First-principles data

TiTaN3 [R3c] was studied in r²SCAN, where its total magnetic moment per atom equals 0.0 Bohr magnetons per atom.
Within HSE06, RbCo2SbCl8 [No. 148] is found to have a maximum magnitude of the atomic-sphere moment μ(Co) of 2.56 μB.
Within r²SCAN, Ba2Au6AlGe [No. 71] is found to have an EFG tensor eigenvalue Vzz for Ba of -0.95 ×10²¹ V/m², a quadrupole asymmetry parameter for barium of 0.04, a Ba NQCC (absolute value) of 5.42 MHz, a maximum barium nuclear quadrupole resonance (NQR) frequency of 2.71 MHz, an EFG tensor eigenvalue Vzz for Al of -1.54 ×10²¹ V/m² and a quadrupole asymmetry parameter for aluminum of 0.54.
Measurements on Zr2N2S (P63/mmc) find an optical gap of 2.9 eV (film, nanostructure, 99 nm, ellipsometry). Zr2N2S [P-3m1] was studied in HSE06, where its theoretical band gap equals 1.4 eV.
KLiMgBr4 [No. 11] was studied in r²SCAN+rVV10, where its electron effective mass along [101] equals 0.36 mₑ, its b-axis electron effective mass equals 0.37 mₑ and its me* at 16° from [10−1] equals 0.38 mₑ.
KPb2Cl6 [No. 136] was studied in r²SCAN+rVV10, where its unscreened intraband plasma energy equals 1.56 eV, its unscreened plasma energy (minimum over polarisation directions) equals 0.52 eV, its energy of the lowest plasmon mode equals 0.94 eV, its interband absorption onset energy equals 1.79 eV, its spectral width of the transmission window above the plasmon equals 0.85 eV and its solar absorptance of an opaque sample equals 87 %.
Within r²SCAN, Cu2FeSe4 [No. 74] is found to have a largest sphere-integrated spin magnetic moment of 3.12 μB, an average spin splitting within 1 eV below the valence band maximum of 0.063 eV, an avg. spin splitting (CBM to CBM + 1 eV) of 0.051 eV and an energy change from the most favourable altermagnetic order to the most favourable competing order of 15 meV per magnetic atom.
Within HSE06 with spin-orbit coupling where it matters, over all directions, ScSbSe3 [No. 62] (carriers: electrons) is found to have a CBM effective mass of 0.46 mₑ.
Within r²SCAN, Hf3NiAl2N [No. 227] is found to have an elastic constant C11 of 345 GPa, an elastic constant C12 of 89.4 GPa and an elastic constant C44 of 127 GPa.
Mg2Pd3Zn6 [No. 2] was studied in r²SCAN, where its palladium 4d occupation number per atom equals 9.6, its mean energy of the filled palladium 4d states measured from the Fermi level equals -3.42 eV, its zinc 3d occupation number per atom equals 10 and its mean energy of the filled zinc 3d states measured from the Fermi level equals -7.71 eV.
P4/mmm NbRu(101) on Fm-3m TiN(100) was studied in r²SCAN+rVV10, where its work of separation per unit area equals 3.18 J/m^2, its minimum interfacial distance equals 2.17 Å and its contact potential equals 1.63 eV.
Within r²SCAN+rVV10, LaScC [No. 59] is found to have an unscreened intraband plasma energy of 2.01 eV, an unscreened plasma energy (minimum over polarisation directions) of 1.32 eV, an energy of the lowest plasmon mode of 7.17 eV, a solar absorptance of an opaque sample of 57 %, a visible transmittance T_vis at a film thickness of 10 nm of 35 % and an energy width ΔE of the hyperbolic window of 0.00 eV.
Within r²SCAN+U, Li4Cr2(HPO4)3(PO4) [No. 1] is found to have a nearest-neighbour bond length d(H–O) of 0.98 Å, a nearest-neighbour bond length d(P–O) of 1.50 Å, a nearest-neighbour bond length d(Li–O) of 1.86 Å and a nearest-neighbour bond length d(Cr–O) of 1.96 Å.
Within r²SCAN, Ho2SCl2 [No. 166] is found to have an intraband plasma energy at the r2SCAN level of 3.35 eV, a r2SCAN resistivity of a square wire of width 8 nm at 300 K of 73.5 uOhm cm, a phonon contribution to the resistivity at 77 K (Ziman formula, r2SCAN meta-GGA) of 19.46 uOhm cm, a Drude momentum relaxation time at T = 300 K calculated with r²SCAN of 4.8 fs, a temperature coefficient of the phonon-limited resistivity at 300 K in r2SCAN of 0.346 % per K and an electrical resistivity anisotropy ratio (max/min) of 913.73.
Sc2SbS5 [C2] was studied in r²SCAN+rVV10, where its theoretical band gap equals 0.9 eV.
Within r²SCAN+rVV10, NaTlCdCl4 [P21/m] is found to have an EFG tensor eigenvalue Vzz for Cd of -4.71 ×10²¹ V/m² and a quadrupole asymmetry parameter for cadmium of 0.96.
The (101) facet of La2SbN [No. 129] (Sb-terminated, with La beneath) was studied in r²SCAN+rVV10, where its out-of-plane displacement of outer antimony atoms (positive away from the slab centre) equals -0.12 Å.
TaAsO5 [No. 85] was studied in PBEsol, where its cell volume per atom equals 12 Å^3/atom.
Within r²SCAN, ScTi2Pt9 [No. 123] is found to have an average Bader volume per Sc atom of 9.1 Å^3, an average Bader volume per Ti atom of 8.8 Å^3 and an average Bader volume per Pt atom of 17.4 Å^3.
Experimentally, Bi on ZnSe has a Schottky barrier for electrons of 1.14 eV (300 K, n-type, highest reported value). ZnSe(001) contacted by Bi was studied in r²SCAN with HSE06 band edges (remark: this method failed a lab check: a barrier's change between two contacts on one III–V crystal; this method failed a lab check: a barrier's change between two nitrides or other such compounds on Si or Ge), where its electron injection barrier equals 1.30 eV and its hole injection barrier equals 0.993 eV.
Within HSE06, Ag3PuBr8 [No. 166] is found to have a theoretical energy gap for one spin direction of 3.12 eV.
Within r²SCAN, the (10-1) surface of Y6Ir2O [P21/c] (ending in 2 Y over Y) is found to have a workfunction of 2.8 eV.
A vacancy on the S sublattice (V_{S}) in I-copper tungsten sulfide [No. 121] was studied in r²SCAN+rVV10 with HSE06 band edges, where its unpaired-spin count for q = +1 equals 1, its unpaired-spin count for q = 0 equals 0.00 and its unpaired-spin count for q = -1 equals 1.
AlTiTaO6 [No. 102] was studied in r²SCAN with the gap of HSE06, with independent particles, where its k_film(193 nm) equals 0.89 and its optical constant n of the film at a wavelength of 193 nm equals 2.34.